| crystal | symmetry | system | theory | remark | result | lab value |
|---|---|---|---|---|---|---|
| monoclinic LiCr2(PO4)3 | Cc | - | r2SCAN+U | - | V/N 11.6 Å^3/atom | - |
| trigonal InSiTe3 | P-31m | indium-site calcium, on 1 of 6 sublattice sites | r²SCAN | doubtful: it includes the strain energy of another functional's geometry | ΔE_sub -1.93 eV | - |
| tetragonal LaRu2Si2 | I4/mmm | - | r²SCAN | - | Tc (μ* = 0.10) 0.00 K; Tc (μ* = 0.16) 0.00 K | - |
| orthorhombic Hf2TiNi2 | Immm | - | r²SCAN | - | imaginary dielectric function ε2 (interband only) at 3 eV 14; imaginary dielectric function ε2 (interband only) at 5 eV 7.7 | - |
| RbSnGeCl5 | C2/c | - | r2SCAN+rVV10 | - | occupied Ge 4s band center relative to the valence band maximum -6.15 eV; number of electrons in occupied 4p states per Ge atom 1.6; number of electrons in occupied 3p states per Cl atom 5.5; occupied Cl 3p band center relative to the valence band maximum -2.92 eV | - |
| orthorhombic MgFeF4 | Cmmm | - | r2SCAN+U | - | u_rms(Mg) along a at 298 K 0.096 Å; rms displacement of Mg along the b axis at 298 K 0.078 Å; rms thermal displacement of Mg atoms parallel to c at 298 K 0.079 Å; u_rms(Fe) along a at 298 K 0.085 Å; rms displacement of Fe along the b axis at 298 K 0.083 Å; rms thermal displacement of Fe atoms parallel to c at 298 K 0.075 Å | - |
| monoclinic Au2Ag8In | C2/m | - | AM05 | - | near-Fermi-level density of states (DOS, window half-width ≈ 0.4 eV) 0.267 states/eV per atom | - |
| orthorhombic Sr2Sb2O5 | Pnma | 600 K | r²SCAN | - | median phonon mean free path for heat conduction 20 nm; v_median of heat-carrying phonons 2.2 km s⁻¹; median phonon scattering time for heat-carrying modes 7.4 ps | - |
| trigonal In2GaSb3 | P3m1 | - | PET-MAD-S 1.6+D3(BJ) (machine-learned potential) | without LO-TO splitting | ω_max(Γ) 212 cm⁻¹ | - |
| tetragonal EuRuGe | P4/nmm | - | r²SCAN | - | avg. Im ε_inter for λ from 800 to 2500 nm 22 | - |
| triclinic K8Sr8PbSn7HBr2Cl36F | P1 | - | r²SCAN | - | V/N 27.4 Å^3/atom | - |
| body-centered tetragonal indium metal | - | uniaxial [001] strain of +3% | r²SCAN | - | V/N 26.6 Å^3/atom | unstrained In (I4/mmm): volume = 26.02 Å³/atom (diffraction) |
| orthorhombic Mg3CaO4 | Cmmm | - | PET-MAD-S 1.6 (machine-learned potential) | - | average lattice thermal conductivity at 300 K 14.71 W m⁻¹ K⁻¹; isotropic average of the lattice thermal conductivity tensor at 300 K in the absence of isotopic disorder 15.06 W m⁻¹ K⁻¹ | - |
| orthorhombic Pd2Ag3Au | Cmmm | - | r²SCAN | - | N(EF) 0.30 per eV per atom | - |
| SrAu3 | R-3m | - | vdW-DF-cx | - | V/N 23.6 Å^3/atom | - |
| trigonal Cs2Pb2Po(CO3)F2 | P3m1 | - | r²SCAN | - | density ρ 6.07 g/cm3; decomposition energy (negative if stable) 28 meV/atom; cohesive energy (E_coh) 4.23 eV/atom | - |
| CuAsBrCl6 | P1 | - | HSE06 | - | largest sphere-integrated Cu moment magnitude 0.64 μB | - |
| orthorhombic CuZrTiS4 | Imma | - | PBEsol+DMFT at 600 K with a fixed double counting | - | magnetic-ion character at the poorer band edge in DMFT, set to 0 if gapless or if a wide band determines the gap 0.00 % | - |
| cubic scandium(III) fluoride | Pm-3m | - | HSE06 | - | calculated smallest valence-to-conduction band separation at the same k-point 9.31 eV | - |
| orthorhombic Cs2LiTiSb2 | Ibam | - | r2SCAN+rVV10 | - | cesium electric field gradient (Vzz) -1.58 ×10²¹ V/m²; η of the EFG at Cs 0.02; magnitude of CQ(Cs) 0.131 MHz; highest pure quadrupole resonance frequency of cesium 0.028 MHz; lithium electric field gradient (Vzz) 0.091 ×10²¹ V/m²; η of the EFG at Li 0.90 | - |
| Fe62B26Co12 glass | - | - | r²SCAN | a learned potential made the glass | specific heat capacity in the harmonic approximation at 100 K 0.227 J/g·K; specific heat capacity in the harmonic approximation at 150 K 0.332 J/g·K; specific heat capacity in the harmonic approximation at 200 K 0.398 J/g·K; specific heat capacity in the harmonic approximation at 250 K 0.441 J/g·K; specific heat capacity in the harmonic approximation at 300 K 0.470 J/g·K; specific heat capacity in the harmonic approximation at 400 K 0.504 J/g·K | - |
| YRhPdGe2 | P4/nmm | - | r²SCAN | metallic, and in good metals electrons carry most of the heat | K/G 3.34; longitudinal wave speed cL 4.86 km s⁻¹; transverse sound velocity 2.25 km s⁻¹; Debye sound velocity vD 2.53 km s⁻¹; T_Debye 288 K; amorphous limit of the lattice thermal conductivity 0.76 W m⁻¹ K⁻¹ | - |
| orthorhombic HfZrNi2 | Pmma | - | r²SCAN | - | V/N 16.3 Å^3/atom | - |
| triclinic KHTeO3 | P-1 | - | HSE06 | - | calculated smallest valence-to-conduction band separation at the same k-point 4.85 eV; calculated band gap including spin-orbit coupling 4.59 eV; calculated direct band gap with SOC 4.84 eV | - |